Calculations on CaThN2 (No. 166) with HSE06+D3 yield a calculated band gap Eg of 2.12 eV.
Calculations on Fe3GeTe2 (P63/mmc) with r2SCAN+rVV10 yield a magnetic moment of 1.16 μB/atom. In the lab, it shows a saturation moment per atom of 0.7391 μB (2 K, vibrating-sample magnetometry).
With GW (G0W0 from PBE), we obtain for half-Heusler HfPtGe a calculated band gap Eg of 1.48 eV.
Calculations on Mg2MnGa3 (No. 63) with r2SCAN meta-GGA yield a magnetic moment of 0.00 μB/atom.
With GGA-PBE, we obtain for Au2BiSn (No. 187) a softest optical mode frequency at q = 0 (negative if unstable) of 53.83 cm-1.
With rVV10, we obtain for an isolated sheet of alpha-tin selenide (N = 2 layers) a cleaving energy of 0.53 J/m^2.
With r2SCAN meta-GGA, we obtain for Sc2H2O (No. 164) an average volume per atom of 9.6 Å³ per atom.
With PBE+D3(BJ), we obtain for an isolated sheet of ScBi2SbTe6 (No. 8) (layer count 1) a cleaving energy of 0.44 J/m^2.
Calculations on GdSeI (Pmmn) with r2SCAN+rVV10 yield a density of 5.59 g/cm³, an energy above the convex hull of competing phases of 7 meV/atom and a cohesion energy of 4.72 eV/atom.
Calculations on U3ZrSb5 (No. 193) with r2SCAN+rVV10 yield a density of 10.03 g/cm³, a cohesion energy of 4.95 eV/atom and a DOS at the Fermi level of 0.57 per eV per atom.
Calculations on beryllium-doped CuAlS2 containing 3 mol% CuGaS2, with a dopant concentration of 10^19.6 cm⁻³, grown at 950 °C with anion and copper shares of 1 and 1 respectively with VASP (PBEsol with hybrid band edges) yield a log₁₀(p/cm⁻³) of 14.55, a log10 of the compensating charge concentration in cm⁻³ of 19.44 and a supersaturation Δμ of -0.190 eV.
Calculations on TiRu3Ta2 (No. 164) with PBE+rVV10L yield a DOS within ~0.2 eV of EF of 1.113 states/eV per atom.
Calculations on CaTl3F (No. 129) with r2SCAN+rVV10, from the Fermi surface yield an average plasma frequency ωp of 4.56 eV.
Calculations on WMo2Te2O15 (No. 9) (spin polarisation off) with r2SCAN meta-GGA yield a calculated smallest valence-to-conduction band separation at the same k-point of 2.30 eV.
With r2SCAN+U, we obtain for Co3F7 (No. 2) (remark: the magnetic order is undecided) a maximum local magnetic moment of 3.05 μ_B, a μ_0M_s of 0.18 T and a ferromagnetic stabilization energy relative to the lowest competing magnetic order of -24 meV per magnetic atom.
With r2SCAN+rVV10, we obtain for an isolated sheet of HfZrNbTe6 (No. 8) (N = 2 layers) a cleaving energy of 0.37 J/m^2.
Calculations on SrMg2Bi2 (P-3m1) with GGA-PBEsol yield a calculated direct band gap of 0.509 eV.
Calculations on magnesium hexafluorotitanate (No. 225) with HSE06 hybrid DFT yield a calculated band gap Eg of 6.86 eV.
Calculations on LaY4Co4 (No. 71) with GGA-PBEsol yield a magnetic moment of 0.00 μB/atom.
With r2SCAN, of the electrons alone, at long wavelengths, we obtain for rubidium perrhenate (No. 121) a refractive index of 1.522 and an optical anisotropy Δn of 0.037.
With PBE force theorem, we obtain for Mn3CN (No. 107) (transition: Néel) a θCW (magnetic force theorem) of -365 K, a magnon bandwidth W (force theorem) of 321 meV and a magnon velocity from the magnetic force theorem of 40.6 km s⁻¹.
Calculations on rutile ruthenium dioxide (ε_biax = +1% in the (001) plane) with GFN1-xTB (tight binding) yield an average volume per atom of 10.7 Å³ per atom. When unstrained RuO2 (P42/mnm) is measured, the volume is 10.46 Å³/atom (diffraction).
With r2SCAN meta-GGA, we obtain for hcp Zn (P63/mmc) (at 8 GPa) a calculated band gap Eg of 0.00 eV. Experiment gives Zn (P63/mmc) at ambient pressure a band gap of 0 eV (a metal, no gap).
Calculations on sodium lutetium tungstate (No. 82) with r2SCAN meta-GGA yield a static dielectric constant ε0 of 12.1.
Calculations on BaAlSi (No. 187) (fixed BaAlGe cell) with PBE+D3(BJ) yield a C13 of 17.17 GPa, a C33 of 69.20 GPa, a C44 of 35.46 GPa, a VRH Poisson's ratio of 0.165, a longitudinal sound speed in the polycrystalline material of 4.959 km s⁻¹ and a S-wave velocity of the polycrystalline material of 3.140 km s⁻¹.
Calculations on an isolated sheet of Sn3GeSSe7 (No. 6) (N = 2 layers) with PBE+D3(BJ) yield a cleaving energy of 0.37 J/m^2.
Calculations on LiVF3 (No. 148) with HSE06 hybrid DFT yield a calculated smallest valence-to-conduction band separation at the same k-point of 4.42 eV and a density of 3.47 g/cm³.
Calculations on K2MgSnI6 (No. 146) with r2SCAN+rVV10 yield a ΔEf of -1.15 eV/atom.
Calculations on WC-type molybdenum phosphide (ε_biax = +4.5% in the (10-10) plane) with r2SCAN meta-GGA yield a softest optical mode frequency at q = 0 (negative if unstable) of 341.1 cm-1.
Calculations on SnGe2Te3 (No. 156) with a switching path yield an ideal switching field of 1.0 MV/cm.
Calculations on Mg3CAs (No. 221) with r2SCAN meta-GGA (remark: the magnetic order is undecided) yield a maximum local magnetic moment of 0.21 μ_B, a μ_0M_s of 0.08 T, an abs((N_↑ − N_↓)/(N_↑ + N_↓)) at EF of 9 % and a ferromagnetic stabilization energy relative to the lowest competing magnetic order of 4 meV per magnetic atom.
With SCAN, we obtain for zinc-blende aluminum phosphide (-4.5% (001) biaxial strain, out-of-plane dimension fixed) a calculated band gap Eg of 1.56 eV. In experiments on unstrained AlP (F-43m), the band gap is 2.45 eV (300 K, indirect absorption edge).